Simulation summary

compound; space group; method; relative volume increase due to zero-point motion [% of volume]; equilibrium volume at 300 K [Å3/atom]; density ρ at T = 300 K [g/cm^3]; bulk modulus K0 in the static approximation [GPa]; 0 K bulk modulus [GPa]; 300 K bulk modulus [GPa]; lab value
Cu2HgSnTe4; I-42m; r2SCAN+rVV10; 0.35; 30.01; 6.62; 52; 51; 50; density 6.76 g/cm³ (stannite, 300 K, X-ray)
PdP3 (palladium triphosphide); Im-3; DFT-r2SCAN; 0.55; 17.28; 4.79; 116; 113; 111; density 5.787 g/cm³ (x-ray)
La3Te4; I-43d; r2SCAN+rVV10; 0.31; 32.64; 6.74; 56; 55; 52; volume 31.88 Å³/atom (diffraction), bulk modulus 50 GPa (experimental value quoted in Table 1)
ZrTi2Ni9; R-3m; DFT-r2SCAN; 0.48; 12.00; 8.25; 202; 199; 194; -